| formula | space group | case | functional | remark | result | measured |
|---|---|---|---|---|---|---|
| AlB₂Ru₅Ta₂ | No. 127 | - | r2SCAN | - | D(E_F) 0.38 per eV per atom | - |
| MgNa₄Ni₄O₁₀ | No. 1 | - | r²SCAN+U | - | magnetic polarization J 0.12 T | - |
| AgC6F5 | Cmcm | +3.38% shear strain between [001] and [100] | GW (G0W0@r²SCAN) | - | calculated direct gap E_g,dir 5.486 eV | - |
| chalcopyrite AgGaS₂ | - | substitutional F impurity at the S site (F_S) | r²SCAN with HSE06 band edges | - | (1-/1+) defect level above the top of the valence band 1.65 eV; (1-/1+) defect level below the bottom of the conduction band 0.60 eV | - |
| Cu₂GaTi | No. 216 | - | r2SCAN | - | DOS near E_F (about ±0.2 eV) 0.486 states/eV per atom; mean Fermi velocity ⟨v_F⟩ 4.012 10⁵ m/s; Drude ħω_p (rms average over x, y and z) 4.437 eV; product of resistivity and electron mean free path, averaged over directions 11.50 10⁻¹⁶ Ω m²; ΔE (vs. Fm-3m phase) 63.02 meV per atom | - |
| Al₈Au₄BaSi | No. 99 | - | r2SCAN | - | σ_abs/V for a small spherical nanoparticle in water at λ = 400–700 nm 15 μm²/μm³; σ_abs/V for a small spherical nanoparticle in water at λ = 700–1350 nm 7.4 μm²/μm³ | - |
| Ca₄P₈Sr | No. 12 | Ca-site vacancy (V_Ca), site 4g at 0 0.33 0, in the growth that favours it most | r²SCAN with HSE06 band edges | - | energy of defect formation with the Fermi level at the gap centre 2.16 eV | - |
| AgCa₃Ga₃ | No. 12 | - | r2SCAN | - | 44 component of the elastic stiffness tensor in Voigt notation 30.3 GPa; 55 component of the elastic stiffness tensor in Voigt notation 18.2 GPa; 66 component of the elastic stiffness tensor in Voigt notation 27.4 GPa; 15 component of the elastic stiffness tensor in Voigt notation -5.3 GPa; 25 component of the elastic stiffness tensor in Voigt notation 3.8 GPa; 35 component of the elastic stiffness tensor in Voigt notation 3.6 GPa | - |
| B₆O | No. 166 | electron carriers | HSE06+SOC | - | thermoelectric power at 300 K and a carrier density of 1e+18 cm⁻³ -350 μV/K; thermoelectric power at 300 K and a carrier density of 1e+19 cm⁻³ -166 μV/K; thermoelectric power at 300 K and a carrier density of 1e+20 cm⁻³ -46 μV/K | - |
| parawollastonite-type CdO₃Si | - | - | r2SCAN | - | cell length a 6.973 angstrom; b 7.266 angstrom; cell parameter along the c axis 15.072 angstrom | a = 6.946, b = 7.256, c = 15.07 Å (on the paper's own axes) |
| Co3Al | Fm-3m | - | r2SCAN | - | unscreened Drude plasma frequency ħω_p 6.97 eV; lowest plasmon frequency 17.51 eV; plasmonic FOM (−Re ε/Im ε) at 633 nm 1.3; solar absorptance of an opaque sample 32 %; light transmittance τ_v of a 10 nm layer 34 %; absorptive part ε_2 of the interband dielectric function averaged from 800 to 2500 nm 20 | - |
| CaP | No. 189 | - | HSE06+SOC | - | S_undoped(600 K) with DOS scattering -73 μV/K; S_undoped(900 K) with DOS scattering 43 μV/K | - |
| Bi₂In₆Rh | No. 189 | - | r²SCAN+rVV10 | - | EFG V_zz (Rh) 3.60 ×10²¹ V/m²; EFG asymmetry parameter η at the Rh site 0.00; EFG V_zz (Bi) -8.79 ×10²¹ V/m²; EFG asymmetry parameter η at the Bi site 0.00; magnitude of the Bi quadrupole coupling constant 89.7 MHz; highest NQR transition frequency for Bi 15.0 MHz | - |
| GeN₃Y₄ | No. 194 | - | r2SCAN | - | V/N 16.9 Å³/atom | - |
| As₂Sn₂Te₅ | No. 164 | -2% biaxial strain in the (0001) plane | LDA | doubtful: differences from other cells or methods may come from unequal k-meshes, smearings or other settings; without LO-TO splitting | highest-frequency Γ mode without LO–TO splitting 188 1/cm | - |
| AgAlSe₄Si | No. 82 | - | r²SCAN+rVV10 | - | electron DOS effective mass 0.30 m_0; effective conduction band density of states (300 K) 4.2e+18 cm^-3; energy offset of the second conduction band from the first 0.43 eV; effective hole mass 1.5 m_0; hole density-of-states effective mass 4.1 m_0; N_V (300 K) 2.1e+20 cm^-3 | - |